Calculated properties

When ZnCuMo2O8 (space group P-1) is calculated with PBEsol, the magnetic moment is 0.08 μB/atom.
When NaAsP2S6 (space group P1) is calculated with r²SCAN, the magnetic moment is 0.00 μB/atom.
We ran r²SCAN on Sr2SiO4 (space group Imma) and found that its magnetic moment is 0.00 μB/atom.
We ran r²SCAN on ordered HgAs1.5P0.5 (space group P21) and found that its magnetic moment is 0.00 μB/atom.
When Co2MnNb (space group Fm-3m) is calculated with r²SCAN, the magnetic moment is 1.51 μB/atom.
We ran r²SCAN on InMgY3 (space group Cmcm) and found that its magnetic moment is 0.25 μB/atom.
When KMnC3N3 (space group P21/c) is calculated with r²SCAN, the magnetic moment is 0.25 μB/atom.
We ran optPBE-vdW on CoBa3O6 (space group C2/m) and found that its magnetic moment is 0.30 μB/atom.
We ran PBEsol on Al4Pt3Ni3Co2 (space group Pm) (at 10 GPa) and found that its magnetic moment is 0.13 μB/atom.
We ran LAK on gamma′-tetracobalt nitride and found that its magnetic moment is 1.41 μB/atom.
When VCaNaF6 (space group P42nm) is calculated with r2SCAN+U, the magnetic moment is 0.22 μB/atom.
We ran HSEsol on full-Heusler SnMnPd2 and found that its magnetic moment is 1.14 μB/atom. Experiment gives it a saturation moment per atom of 1.058 μB (saturation magnetisation).
We ran r²SCAN on Ta2O9Te2 (space group P21/c) and found that its magnetic moment is 0.00 μB/atom.
When Mn5Cr2Ti10C2 (space group I4/mmm) is calculated with r²SCAN (remark: the magnetic order is undecided), the magnetic moment is 0.00 μB/atom.
When RbPu2Br7 (space group Cmmm) is calculated with r2SCAN+rVV10, the magnetic moment is 0.00 μB/atom.
We ran r2SCAN+U+rVV10 on RuNiRbBr6 (space group P312) and found that its magnetic moment is 0.00 μB/atom.
When Cu2KF8 (space group I422) is calculated with r²SCAN, the magnetic moment is 0.09 μB/atom.
We ran r2SCAN+U on Fe2CuSr3O9 (space group P-3m1) and found that its magnetic moment is 0.41 μB/atom.
We ran PBEsol on PdNiCr8 (space group Cmmm) (remark: doubtful) and found that its magnetic moment is 0.00 μB/atom.
When Hf8HgZn2C6Bi (space group Pmm2) is calculated with r²SCAN, the magnetic moment is 0.00 μB/atom.
We ran r²SCAN on Gd3NbO7 (space group Cmcm) and found that its magnetic moment is 0.64 μB/atom.
We ran LDA on InCu4Mn (space group F-43m) and found that its magnetic moment is 0.65 μB/atom.
When Ho2Mn2O7 (space group Fd-3m) is calculated with r2SCAN+U (remark: 4f moments left out), the magnetic moment is 0.55 μB/atom. Experiment gives Ho2Mn2O7 (Fd-3m) a saturation moment per atom of 1.127 μB (powder, SQUID saturation magnetisation at 5 K).
When VGaCuO5 (space group Pnma) is calculated with r2SCANh, the magnetic moment is 0.00 μB/atom.